Simulation summary

Crystal	Space group	Functional	Result	observed
Co3FePt	P2_1/m	r2SCAN	energy above the convex hull 102 meV per atom; atomisation energy per atom 4.98 eV atom⁻¹; density of states at the Fermi level 0.68 per eV per atom; unrenormalised electronic heat capacity coefficient 7.95 mJ/(mol K²); calculated density 11.74 g/cc; ΔH_f (incl. SOC) -0.069 eV atom⁻¹	-
Sr7Al4Si9	Fmm2	r2SCAN	energy above the convex hull 22 meV per atom; atomisation energy per atom 3.89 eV atom⁻¹; density of states at the Fermi level 0.32 per eV per atom; unrenormalised electronic heat capacity coefficient 15.2 mJ/(mol K²); calculated density 3.21 g/cc	-
BaGaIn2	Amm2	r2SCAN	energy above the convex hull 127 meV per atom; atomisation energy per atom 2.86 eV atom⁻¹; density of states at the Fermi level 0.42 per eV per atom; unrenormalised electronic heat capacity coefficient 3.96 mJ/(mol K²); calculated density 6.33 g/cc	-
AlB2Ca2Rh5	P4/mbm	r2SCAN	energy above the convex hull 4 meV per atom; atomisation energy per atom 5.46 eV atom⁻¹; density of states at the Fermi level 0.29 per eV per atom; unrenormalised electronic heat capacity coefficient 6.9 mJ/(mol K²); calculated density 7.75 g/cc	-
TiO2(B) (TiO2)	C2/m	r2SCAN	frequency of the lowest Γ-point optical mode (negative values denote imaginary frequencies) 129.9 cm⁻¹; average linear thermal expansion coefficient at 300 K 3.331 10⁻⁶/K; heat-capacity-weighted average of the mode Grüneisen parameters at 300 K 0.784; constant-pressure heat capacity (Cp) at 300 K 55.08 J/(mol K); entropy at 298.15 K 49.08 J/(mol K)	TiO2 (phase not stated): linear thermal expansion coefficient 6.8 10⁻⁶/K (ceramic, 293 K), heat capacity 56.7 J/(mol K) (polymorph not distinguished), standard entropy 50.6 J/(mol K) (298 K); TiO2 (rutile, P42/mnm): Grüneisen parameter 1.3 (298 K)
In5LaRh6	Cmmm	r2SCAN	energy above the convex hull 40 meV per atom; atomisation energy per atom 4.60 eV atom⁻¹; density of states at the Fermi level 0.33 per eV per atom; unrenormalised electronic heat capacity coefficient 9.2 mJ/(mol K²); calculated density 10.54 g/cc	-
Cs2BeSe2	Cmmm	r²SCAN+rVV10	phonon contribution to the entropy (T = 50 K) 65.0 J/(mol K); phonon contribution to the entropy (T = 100 K) 123.5 J/(mol K); phonon contribution to the entropy (T = 200 K) 194.5 J/(mol K); phonon contribution to the entropy (T = 298 K) 239.0 J/(mol K); phonon contribution to the entropy (T = 600 K) 321.5 J/(mol K); phonon contribution to the entropy (T = 1000 K) 384.0 J/(mol K)	-
Eu2O4Sn	Pbam	r2SCAN	energy above the convex hull 122 meV per atom; atomisation energy per atom 5.32 eV atom⁻¹; density of states at the Fermi level 0.53 per eV per atom; unrenormalised electronic heat capacity coefficient 8.82 mJ/(mol K²); calculated density 7.94 g/cc; ΔH_f (incl. SOC) -2.612 eV atom⁻¹	-
Ba2InSbSe5	Cmc2_1	PBEsol, harmonic, at constant volume	vibrational heat capacity at 298 K from PBEsol harmonic phonon calculations 218.7 J/(mol K)	-
Cr4MgSe8	F-43m	r2SCAN	energy above the convex hull 46 meV per atom; atomisation energy per atom 3.59 eV atom⁻¹; density of states at the Fermi level 0.16 per eV per atom; unrenormalised electronic heat capacity coefficient 4.8 mJ/(mol K²); calculated density 5.02 g/cc	-
ordered AlAs0.5Sb0.5	Pmm2	PET-OMAD-S (machine-learned potential)	frequency of the lowest Γ-point optical mode (negative values denote imaginary frequencies) 49.53 cm⁻¹; average linear thermal expansion coefficient at 300 K 4.118 10⁻⁶/K; heat-capacity-weighted average of the mode Grüneisen parameters at 300 K 0.490; constant-pressure heat capacity (Cp) at 300 K 45.10 J/(mol K); entropy at 298.15 K 62.84 J/(mol K)	-
BrF3RbSb	P-1	r2SCAN	phonon contribution to the entropy (T = 50 K) 44.4 J/(mol K); phonon contribution to the entropy (T = 100 K) 99.6 J/(mol K); phonon contribution to the entropy (T = 200 K) 177.0 J/(mol K); phonon contribution to the entropy (T = 298 K) 229.2 J/(mol K); phonon contribution to the entropy (T = 600 K) 328.2 J/(mol K); phonon contribution to the entropy (T = 1000 K) 403.2 J/(mol K)	-
AlFe6Ge	P4/mmm	r2SCAN	phonon contribution to the entropy (T = 50 K) 9.6 J/(mol K); phonon contribution to the entropy (T = 100 K) 50.4 J/(mol K); phonon contribution to the entropy (T = 200 K) 142.4 J/(mol K); phonon contribution to the entropy (T = 298 K) 210.4 J/(mol K); phonon contribution to the entropy (T = 600 K) 343.2 J/(mol K); phonon contribution to the entropy (T = 1000 K) 443.2 J/(mol K)	-
O4SnZr	Cmmm	r2SCAN	heat capacity at 50 K and constant volume 13.2 J/(mol K); heat capacity at 100 K and constant volume 42.6 J/(mol K); heat capacity at 200 K and constant volume 88.8 J/(mol K); heat capacity at 298 K and constant volume 113.4 J/(mol K); heat capacity at 600 K and constant volume 138.6 J/(mol K); heat capacity at 1000 K and constant volume 145.2 J/(mol K)	-
La8CuZn2	C2/m	r2SCAN	energy above the convex hull 19 meV per atom; atomisation energy per atom 3.62 eV atom⁻¹; density of states at the Fermi level 0.94 per eV per atom; unrenormalised electronic heat capacity coefficient 24.4 mJ/(mol K²); calculated density 6.49 g/cc	-
BaPtSi	P213	r2SCAN	V(300 K) 25.04 Å^3/atom; crystal density (300 K) 7.97 g/cc; static-lattice bulk modulus 81 GPa; bulk modulus B at 0 K 80 GPa; bulk modulus B at 300 K 78 GPa; heat capacity C_p at 300 K 71.1 J/(mol K)	-
Ba3Nb5O12Zr	P4/nmm	r2SCAN	energy above the convex hull 4 meV per atom; atomisation energy per atom 6.72 eV atom⁻¹; density of states at the Fermi level 0.12 per eV per atom; unrenormalised electronic heat capacity coefficient 6.1 mJ/(mol K²); calculated density 6.69 g/cc	-
Ag3Br2I2	P-1	r²SCAN+rVV10	energy above the convex hull 10 meV per atom; atomisation energy per atom 2.51 eV atom⁻¹; density of states at the Fermi level 0.37 per eV per atom; unrenormalised electronic heat capacity coefficient 6.02 mJ/(mol K²); calculated density 6.30 g/cc; ΔH_f (incl. SOC) -0.311 eV atom⁻¹	-
AgF6HgTl	P4_2nm	r2SCAN	energy above the convex hull 41 meV per atom; atomisation energy per atom 2.85 eV atom⁻¹; density of states at the Fermi level 0.08 per eV per atom; unrenormalised electronic heat capacity coefficient 1.62 mJ/(mol K²); calculated density 6.96 g/cc; ΔH_f (incl. SOC) -1.638 eV atom⁻¹	-
AsBa4BiO	I4mm	a learned potential, quasi-harmonic to first order, at constant pressure, without any electrons' part, on a structure that the potential relaxed and DFT didn't	constant-pressure heat capacity at 300 K from a machine-learning potential 171.5 J/(mol K)	-
Ba3NpO9Zn2	P-3m1	r2SCAN	energy above the convex hull 74 meV per atom; atomisation energy per atom 5.12 eV atom⁻¹; density of states at the Fermi level 0.13 per eV per atom; unrenormalised electronic heat capacity coefficient 4.5 mJ/(mol K²); calculated density 7.19 g/cc; ΔH_f (incl. SOC) -2.550 eV atom⁻¹	-
C12H10Li2O6	C2/c	r²SCAN+rVV10	heat capacity at 50 K and constant volume 54 J/(mol K); heat capacity at 100 K and constant volume 120 J/(mol K); heat capacity at 200 K and constant volume 228 J/(mol K); heat capacity at 298 K and constant volume 318 J/(mol K); heat capacity at 600 K and constant volume 498 J/(mol K); heat capacity at 1000 K and constant volume 603 J/(mol K)	-
AsCrRh	P-62m	r2SCAN	energy above the convex hull 0.0 meV per atom; atomisation energy per atom 4.37 eV atom⁻¹; density of states at the Fermi level 0.35 per eV per atom; unrenormalised electronic heat capacity coefficient 2.46 mJ/(mol K²); calculated density 8.51 g/cc	Sommerfeld coefficient 33 mJ/(mol K²) (at low temperatures, from the heat capacity, on a single crystal)
AsCa2Fe2P3Rh2	C2	PBEsol+DMFT	Sommerfeld constant 22.73 mJ/(mol K²)	-